Computed values

Within DFT (PBEsol), monoclinic YNbS$_4$ [P2/c, monoclinic] (constrained to the LaNbS$_4$ lattice) is found to have a lowest zone-center optical phonon frequency (negative if imaginary) of 74.85 cm-1.
Within HSE06 hybrid DFT, orthorhombic RbKNaTiOF$_5$ [Imm2, orthorhombic] is found to have a lowest zone-center optical phonon frequency (negative if imaginary) of 44.11 cm-1.
orthorhombic Ba$_2$Zn$_4$AlGaGe$_2$ [Amm2, orthorhombic] was studied in r2SCAN meta-GGA, where its lowest zone-center optical phonon frequency (negative if imaginary) equals 52.22 cm-1.
2H-MoTe2 [P63/mmc] (-3% biaxial strain in the (0001) plane) was studied in r²SCAN+rVV10, where its lowest zone-center optical phonon frequency (negative if imaginary) equals 23.92 cm-1, its Tr(κ$_L$)/3 at 300 K equals 18.75 W/m-K, its κ$_L$ (⊥ c, 300 K) equals 26.87 W/m-K, its c-axis lattice thermal conductivity at 300 K equals 2.525 W/m-K and its direction-averaged lattice contribution to the thermal conductivity at 300 K with every element isotopically pure equals 19.99 W/m-K. In the lab, unstrained MoTe2 (P63/mmc) shows a thermal conductivity of 2.5 W/(m K) (single crystal, along c, 300 K, TDTR) and a thermal conductivity of 19 W/(m K) (single crystal, in the basal plane, 300 K, beam-offset TDTR).
orthorhombic Ti$_3$Mn [Immm, orthorhombic] (at 6 gigapascals) was studied in DFT (PBEsol), where its lowest zone-center optical phonon frequency (negative if imaginary) equals 107.9 cm-1.
Within MACE-MPA-0+D3(BJ) (machine-learned potential), rhombohedral Se$_4$O$_9$ [R$\bar{3}$, rhombohedral] ((0001) biaxial strain, ε = -2%) is found to have a lowest zone-center optical phonon frequency (negative if imaginary) of 68.75 cm-1.
Within r2SCAN meta-GGA, Ba3As2O8 [R-3m] is found to have a lowest zone-center optical phonon frequency (negative if imaginary) of 49.62 cm-1, a ⟨ε$_∞$⟩ of 3.288, a n$_∞$ (orientational average) of 1.813 and a birefringence n$_∥$ − n$_⊥$ relative to the optic axis of 0.017.
trigonal SnNbAsO$_6$ [P312, trigonal] was studied in DFT (PBEsol), where its lowest zone-center optical phonon frequency (negative if imaginary) equals -136.5 cm-1.
Within HSE06 hybrid DFT, orthorhombic Cd$_3$Zn$_2$Se$_2$Te$_3$ [Imm2, orthorhombic] ((010) biaxial strain, ε = +1%) is found to have a lowest zone-center optical phonon frequency (negative if imaginary) of 32.06 cm-1.
Sc2GaC [R3m] was studied in PET-MAD-S 1.6 (machine-learned potential), where its lowest zone-center optical phonon frequency (negative if imaginary) equals 72.02 cm-1.
rhombohedral BaYB$_2$O$_6$ [R$\bar{3}$, rhombohedral] was studied in r2SCAN meta-GGA, where its lowest zone-center optical phonon frequency (negative if imaginary) equals 31.52 cm-1.
Within SevenNet-0 (machine-learned potential), trigonal Nb$_2$Co$_8$NiTi [P3m1, trigonal] is found to have a lowest zone-center optical phonon frequency (negative if imaginary) of 49.36 cm-1.
Within PET-MAD-S 1.6+D3(BJ) (machine-learned potential), monoclinic KLiSnS$_2$ [C2/m, monoclinic] (at 3 gigapascals) is found to have a lowest zone-center optical phonon frequency (negative if imaginary) of 30.91 cm-1.
cubic Ca$_6$HfO$_8$ [Fm$\bar{3}$m, cubic] was studied in HSE06 hybrid DFT, where its lowest zone-center optical phonon frequency (negative if imaginary) equals 119.4 cm-1.
Within HSE06 hybrid DFT, cubic Fe$_3$Rh [Pm$\bar{3}$m, cubic] (remark: not the ground state) is found to have a lowest zone-center optical phonon frequency (negative if imaginary) of 123.1 cm-1.
Within DFT (PBEsol), cubic caesium platinide (Cs$_2$Pt) [Fm$\bar{3}$m, cubic] is found to have a lowest zone-center optical phonon frequency (negative if imaginary) of 55.33 cm-1, a Tr(κ$_L$)/3 at 300 K of 0.851 W/m-K and a direction-averaged lattice contribution to the thermal conductivity at 300 K with every element isotopically pure of 0.851 W/m-K.